Computed values

When a random alloy of AgIn(Te0.25Se0.75)2 [I-42d] is calculated with HSE06 hybrid DFT, the theoretical bowing constant of the band gap is 0.28 eV. We ran r2SCAN meta-GGA on monoclinic trisodium hexafluoroaluminate and found that its theoretical direct band gap is 8.04 eV. We ran r2SCAN meta-GGA on a tricopper silicide(0001) slab [P63/mmc] (remark: on (0001), C next to Cu, O to Cu and Si) and found that its adsorption energy ΔE_ads of CO2 dissociated into neighboring fragments, calculated with r2SCAN is -0.06 eV. We ran r²SCAN with HSE06 band edges on the InP(001)/Tb interface (remark: this method failed a lab check: a barrier's change between two contacts on one III–V crystal; this method failed a lab check: a barrier's change between two nitrides or other such compounds on Si or Ge; 4f levels left out) and found that its Schottky barrier to the conduction band is -0.0271 eV and its Schottky barrier to the valence band is 1.36 eV. We ran r2SCAN meta-GGA on HgCd4SeTe4 [R3m] and found that its theoretical lowest direct band-gap energy E_dir is 0.391 eV. We ran r2SCAN meta-GGA on RbGa3(SeO3)2F6 [P63mc] and found that its heat of formation is -2.12 eV atom⁻¹. When ZrCu3Si2 [C2/m] is calculated with r2SCAN meta-GGA, the electric field gradient Vzz at Zr is 2.56 ×10²¹ V/m², the EFG asymmetry parameter η at the Zr site is 0.30, the magnitude of the Zr quadrupole coupling constant is 10.9 MHz and the highest nuclear quadrupole resonance frequency of zirconium is 3.21 MHz. We ran HSE06 hybrid DFT on dicalcium lead tetraoxide [Pbam] and found that its theoretical bandgap is 2.75 eV. Experiment gives it a band gap of 2.94 eV (orthorhombic, powder). We ran r2SCAN meta-GGA on SrNiPdBi2 [P21/m] and found that its unscreened plasma frequency is 3.79 eV, its r.m.s. Fermi speed is 5.22 ×10⁵ m/s, its ρ0λ product is 19.6 ×10⁻¹⁶ Ω m², its minimum plasma frequency is 2.66 eV, its largest principal plasma frequency is 4.27 eV and its best-axis ρλ is 15.5 ×10⁻¹⁶ Ω m². We ran r2SCAN meta-GGA on Bi2ScO4Cl [P4/mmm] and found that its n(O 2p) per atom summed over filled states is 5.0, its normalized first moment of the occupied O 2p projected density of states about the VBM is -2.64 eV, its n(Cl 3p) per atom summed over filled states is 5.6 and its normalized first moment of the occupied Cl 3p projected density of states about the VBM is -2.31 eV. We ran r²SCAN+U and HSE06 on Ni2VO3(PO4) [Cm] and found that its stiffness coefficient c11 is 232 GPa, its stiffness coefficient c12 is 82.2 GPa, its stiffness coefficient c13 is 103 GPa, its stiffness coefficient c22 is 189 GPa, its stiffness coefficient c23 is 117 GPa and its stiffness coefficient c33 is 214 GPa. When LaYCo4P4 [P4/mmm] is calculated with r2SCAN meta-GGA, the electric field gradient Vzz at La is -2.56 ×10²¹ V/m², the EFG asymmetry parameter η at the La site is 0.00, the magnitude of the La quadrupole coupling constant is 12.8 MHz, the highest nuclear quadrupole resonance frequency of lanthanum is 2.73 MHz, the electric field gradient Vzz at Y is -2.18 ×10²¹ V/m² and the EFG asymmetry parameter η at the Y site is 0.00.